First-principles data

With r2SCAN+rVV10, we obtain for InMgAgSe3 in No. 8 an average phonon frequency of the Ag atoms of 73 1/cm, an average phonon frequency of the Mg atoms of 248 1/cm, an average phonon frequency of the In atoms of 123 1/cm and an average phonon frequency of the Se atoms of 143 1/cm.
Calculations on amorphous Ti0.53Si0.47O2 with r2SCAN+rVV10 (remark: a learned potential made the glass) yield a mass density of 2.920 g/cc, a modulus of elasticity in tension of 78.736 GPa, a mean cation coordination number of 4.564, an average bond length of 1.772 angstrom and a formation energy E_f of -3.109 eV per atom.
With SevenNet-l3i5 (machine-learned potential), we obtain for Sn3Ba2O8 in No. 12 (-0.75% biaxial strain in the (001) plane) (remark: without LO-TO splitting) a maximum zone-center phonon frequency (no LO-TO splitting) of 582 1/cm.
Calculations on TiCs2OF4 in No. 63 with DFT-r2SCAN yield a specific heat at constant volume at 298 K of 0.424 kJ/(kg K).
With DFT-r2SCAN, we obtain for Zn2Co3Ti2 in No. 166 a Zn quadrupolar coupling magnitude of 9.29 MHz and a highest pure quadrupole resonance frequency of zinc of 2.79 MHz.
With r2SCAN + spin-orbit coupling, we obtain for C6H10AuCl in No. 76 a VB spin splitting of 10 meV, a coefficient α of the SOC-induced valence-band spin splitting of 0.06 eV Å, a magnitude of the conduction-band spin splitting of 35 meV and a spin-splitting parameter α of the conduction band of 0.18 eV Å.
Calculations on calcite calcium carbonate in No. 167 with DFT-HSE06 yield a calculated band gap of 7.11 eV.
With GAM, we obtain for KAuCl2 in C2/m a cell volume per atom of 37.9 Å³ per atom.
Calculations on Al2Fe3Si3O12 in No. 9 with r2SCAN+U and HSE06 (remark: signs depend on the cell's orientation) yield a d11 coefficient of 0.4 pC/N, a d12 coefficient of -0.3 pC/N, a d13 coefficient of 0.3 pC/N, a d15 coefficient of 1.2 pC/N, a d24 coefficient of 0.0 pC/N and a d26 coefficient of 0.2 pC/N.
Calculations on AlLi5H8 in No. 65 with DFT-HSE06 yield a calculated smallest direct band-gap energy Eg,dir of 4.94 eV.
With DFT-r2SCAN, we obtain for a (121)-oriented HgCuAgGeTe4 surface in No. 82 an E_surf of 0.34 J m⁻².
Calculations on Zn2Au2Sr3Sb4 in No. 164 with r2SCAN+rVV10 (remark: metallic, and in good metals electrons carry most of the heat) yield a K/μ of 1.97, a longitudinal speed of sound of 3.59 km s⁻¹, a S-wave velocity VS of 1.98 km s⁻¹, an average elastic wave velocity vm of 2.20 km s⁻¹, a Debye temperature of 217 K and a minimal lattice thermal conductivity (k_min) of 0.46 W m-1 K-1.
With r2SCAN+U, we obtain for Mo2Gd5O12 in No. 1 a single-crystal elastic constant C24 of -1.9 GPa, a single-crystal elastic constant C25 of 0.0 GPa, a single-crystal elastic constant C26 of -0.6 GPa, a single-crystal elastic constant C34 of 1.0 GPa, a single-crystal elastic constant C35 of 2.9 GPa and a single-crystal elastic constant C36 of -1.0 GPa.
Calculations on Cd3PbSe3Te in No. 25 (-3% biaxial strain in the (010) plane) with DFT-r2SCAN yield a frequency of the lowest Γ-point optical mode (negative values denote imaginary frequencies) of 18.87 1/cm, an ε∞ (isotropic average) of 6.879 and a long-wavelength refractive index n∞ averaged over polarisation directions of 2.623.
With DFT-HSE06, we obtain for the Pd 3d5/2 core level of L12 LaPd3 in Pm-3m a binding energy below the Fermi energy of 333.67 eV.
Calculations on a native oxygen interstitial (O_{i}) in matlockite-type neodymium oxide chloride (in the growth that favours it most) with r2SCAN with HSE06 band edges yield a midgap formation energy of 2.63 eV.
Calculations on CdMgSrSi2 in No. 131 with PET-OMat-S (machine-learned potential) yield a G_Hill of 30.07 GPa, a modulus of elasticity (Hill average) of 75.57 GPa, a stiffness matrix element C11 of 95.65 GPa, a stiffness matrix element C12 of 18.28 GPa, a stiffness matrix element C13 of 35.89 GPa and a stiffness matrix element C33 of 96.21 GPa.
Calculations on a neutral nickel vacancy (VNi) in Ni2CaO4 in No. 13 (site 4g at 0.24 0.5 0.99, Ni-rich) with r2SCAN+U yield a variation of the total magnetic moment of 0.0 μB.
With DFT-r2SCAN, we obtain for MgSrGe in No. 129 a real part of the relative permittivity at 633 nm of 22 and an imaginary part of the dielectric function at 633 nm of 14.
Calculations on SrIrGa4 in Cmcm with DFT-r2SCAN yield a density of states at the Fermi energy of 0.38 per eV per atom.
With DFT-HSE06, we obtain for Cu4Y2Sb5 in No. 139 a calculated band gap of 0.00 eV.
With DFT-r2SCAN, we obtain for ZrCoCuS4 in No. 74 a distance to the convex hull of 71 meV atom⁻¹, a cohesive energy of 4.69 eV per atom and a ρ of 4.54 g/cc.
With DFT-r2SCAN, we obtain for Na2BO3H in No. 62 a specific heat at constant volume at 298 K of 1.03 kJ/(kg K).
With r2SCAN+rVV10, we obtain for NpInSr2S6 in No. 14 a formation energy of -1.69 eV per atom.
Calculations on alpha-tungsten diphosphide with PBEsol + spin-orbit coupling yield a phonon energy ħω below which 50% of the resistivity ρ(77 K) arises of 18 meV.
Calculations on auric chloride (AuCl3) in No. 14 (at 0.5 GPa) with r2SCAN+D3(BJ) yield a cell volume per atom of 25.0 Å³ per atom. Experiment gives AuCl3 (P21/c) at ambient pressure a volume of 26.81 Å³/atom (diffraction).
With a dielectric-dependent hybrid + spin-orbit coupling, we obtain for the LaGa0.25In0.75O3–KNbO3 heterointerface, coherently strained to (001)-oriented LaGa0.25In0.75O3 a valence band step from KNbO3 to LaGa0.25In0.75O3 of -0.161 eV, a calculated band gap of LaGa0.25In0.75O3 of 4.912 eV and a calculated band gap of KNbO3 of 2.751 eV.
With r2SCAN+rVV10, we obtain for the B2 NdZn(111)/fcc Co(111) interface an interfacial work of separation of 3.28 J m⁻², a minimum distance across the interface d_min of 2.48 angstrom and a contact potential difference (CPD) of -1.22 eV.
Calculations on ZrLaP2 in No. 166 with DFT-PBEsol yield an average DOS within approximately ±0.4 eV of the Fermi level of 0.381 states/eV per atom.
With DFT-r2SCAN, we obtain for RhMn4Ta5 in No. 123 a ρ of 14.1 g/cc.
Calculations on ZrNi2O5 in No. 55 with r2SCAN+U yield a maximum atomic magnetic moment μ_max of 1.60 μB, a magnetization of 0.00 T and a ferromagnetic stabilization energy relative to the lowest competing magnetic order of -1 meV per magnetic atom.
With PET-MAD-S 1.6 (machine-learned potential), we obtain for InPdScMg in No. 216 a frequency of the lowest Γ-point optical mode (negative values denote imaginary frequencies) of 63.01 1/cm.